{"compound": "NbSSe", "space_group": "P3m1", "method": "rev-vdW-DF2", "volume [Å³/atom]": 20.5}
{"compound": "Zr₂CuGa₃", "space_group": "Cm", "method": "r2SCAN", "volume [Å³/atom]": 16.8}
{"compound": "LiSrBiCl₆", "space_group": "P-31c", "method": "r²SCAN+rVV10", "volume [Å³/atom]": 27.1}
{"compound": "K2NaInF6", "space_group": "Fm-3m", "method": "r2SCAN", "volume [Å³/atom]": 15.6}
{"compound": "MoCo₃Si₄", "space_group": "R3", "method": "PBEsol", "volume [Å³/atom]": 11.7}
{"compound": "zinc-blende ZnS", "space_group": "F-43m", "method": "r²SCAN+rVV10", "volume [Å³/atom]": 19.3, "lab value": "volume 19.78 Å³/atom (diffraction)"}
{"compound": "CaCoRuGe₂", "space_group": "I-4m2", "system": "+2.4% [001] uniaxial strain", "method": "r2SCAN", "volume [Å³/atom]": 17.3}
{"compound": "Zr4PtZn", "space_group": "I422", "method": "r2SCAN", "volume [Å³/atom]": 20.1}
{"compound": "AgBi3O6", "space_group": "P2/m", "method": "r2SCAN", "volume [Å³/atom]": 15.3}
{"compound": "IrNiCu2", "space_group": "C2/m", "system": "+2% biaxial strain in the (100) plane", "method": "HSE06", "volume [Å³/atom]": 12.5}
{"compound": "Ba₂CeTa₂N₆", "space_group": "I4/mmm", "method": "r2SCAN", "volume [Å³/atom]": 15.9}
{"compound": "MnBiO₃", "space_group": "Pm-3m", "method": "AM05", "volume [Å³/atom]": 11.4}
{"compound": "Li₈N₂Po", "space_group": "I4₁md", "method": "r2SCAN", "volume [Å³/atom]": 12.3}
{"compound": "Ba₂Au₃Ga₅", "space_group": "Ibam", "method": "r2SCAN", "volume [Å³/atom]": 22.6}
{"compound": "GeF₄ (germanium(IV) fluoride)", "space_group": "I-43m", "system": "P = 2 GPa", "method": "r²SCAN+D3(BJ)", "volume [Å³/atom]": 13.6, "lab value": "GeF4 (I-43m) at ambient pressure: volume 16.50 Å³/atom (diffraction)"}
{"compound": "Ag₅Al₆", "space_group": "C2/m", "method": "EAM (force field)", "volume [Å³/atom]": 16.7}